rock-salt BaS | PET-OMAD-S (machine-learned potential) | volume per atom 31.9 A^3/atom; vs experimental value: volume = 32.58 Å³/atom (diffraction)
YPtAs in F4̄3m | r²SCAN | volume per atom 21.7 A^3/atom
fcc Cu, at a pressure of 12 GPa | MACE-MPA-0 (machine-learned potential) | volume per atom 11.2 A^3/atom; vs experimental value: Cu (Fm-3m) at ambient pressure: volume = 11.50 Å³/atom (diffraction)
InAl₂PAs₂ in P3m1, under uniaxial strain of -2.25% in the [11̄00] direction | GFN1-xTB (tight binding) | volume per atom 22.8 A^3/atom
BaNi₂GeP in Cmcm, spin polarization neglected | r2SCAN+rVV10 | volume per atom 19.2 A^3/atom
AgAl in P3̄m1 | PBEsol | volume per atom 16.3 A^3/atom; vs experimental value: AgAl (R-3m): volume = 17.18 Å³/atom (diffraction)
rock-salt YAs | r²SCAN | volume per atom 24.7 A^3/atom; vs experimental value: volume = 24.21 Å³/atom (diffraction)
KPtGe₃ in I4mm | r2SCAN+rVV10 | volume per atom 20.6 A^3/atom
RbMoTeF₅ in P1̄ | r2SCAN+U | volume per atom 19.3 A^3/atom
Fe₃GeO₆ in R3 | r2SCAN+rVV10 | volume per atom 9.9 A^3/atom
NiWO4 in P2/c | SevenNet-l3i5 (machine-learned potential) (remark: not the ground state) | volume per atom 11.2 A^3/atom; vs experimental value: volume = 10.65 Å³/atom (diffraction)
MnPt₃O₆ in Cmmm | r2SCAN+U+rVV10 | volume per atom 11.3 A^3/atom
K₇Mn₇Sb₃O₁₈ in P1̄ | r2SCAN+U | volume per atom 13.7 A^3/atom
LiYTe₂ in R3̄m | PET-OMAD-S (machine-learned potential) | volume per atom 27.5 A^3/atom
cubic BaF₂ | PBEsol | volume per atom 19.2 A^3/atom; vs experimental value: volume = 19.86 Å³/atom (diffraction)
NaI in Fm-3m | PBEsol | volume per atom 32.8 A^3/atom; vs experimental value: volume = 33.90 Å³/atom (diffraction)
RbNbMoO6 in R3m | r²SCAN | volume per atom 14.1 A^3/atom
wurtzite AgI, at a pressure of 4 GPa | GFN1-xTB (tight binding) | volume per atom 33.3 A^3/atom; vs experimental value: AgI (P63mc) at ambient pressure: volume = 34.03 Å³/atom (diffraction)
CoRuP₂ in Pmn2₁ | r²SCAN | volume per atom 12.5 A^3/atom
rock-salt SrTe in Fm-3m | PBE | volume per atom 37.9 A^3/atom
Li₃NdMg₂Pt₃ in Amm2 | r²SCAN | volume per atom 17.8 A^3/atom
fluorite-type PtGa₂ | r²SCAN | volume per atom 17.4 A^3/atom; vs experimental value: volume = 17.21 Å³/atom (diffraction)
Ti2Ga2Al3Ge in P4mm | r²SCAN | volume per atom 15.5 A^3/atom
NaPb3SbS5 in P1 | r2SCAN+rVV10 | volume per atom 25.3 A^3/atom